Calculated properties

- BiMgCrO5 in P21/c: r2SCAN+U bulk modulus B_0 71 GPa
- Cr3Si-type V3Ge: BEEF-vdW bulk modulus B_0 184 GPa [experimental value: bulk modulus 173 GPa (4.2 K)]
- BaLaAg2Sb2 in P-3m1: PET-MAD-S 1.6 (machine-learned potential) bulk modulus B_0 48 GPa
- Rh5CuAl6 in Immm: DFT (r2SCAN) bulk modulus B_0 199 GPa
- SnHfSi2O8 in C2/m: PET-OMAD-S (machine-learned potential) bulk modulus B_0 244 GPa
- Sr4Ir3C5 in C2/m: DFT (r2SCAN) bulk modulus B_0 84 GPa
- NiAu2Zn2 in C2/m: DFT (r2SCAN) bulk modulus B_0 147 GPa
- In3AlP2Sb2 in Cm: PET-MAD-S 1.6+D3(BJ) (machine-learned potential) bulk modulus B_0 57 GPa
- Ag2HgSnS2Se2 in Fmm2: SevenNet-0 (machine-learned potential) bulk modulus B_0 43 GPa
- La2Y2Sn2O in I4/mmm: DFT (r2SCAN) bulk modulus B_0 70 GPa
- MgAl5O7N in R3m: DFT (r2SCAN) bulk modulus B_0 214 GPa
- Mg2Y3Hf in P4/mmm: DFT-PBEsol bulk modulus B_0 48 GPa
- Ti3NbZn2 in P4/mmm: DFT (r2SCAN) bulk modulus B_0 111 GPa
- Sc2OSe2 in Ibam: DFT (r2SCAN) bulk modulus B_0 98 GPa
- Li4Be3(PO4)3Br in P-43n: DFT (r2SCAN) bulk modulus B_0 73 GPa
- Mg4CrRh5 in P4/mmm: DFT (r2SCAN) bulk modulus B_0 138 GPa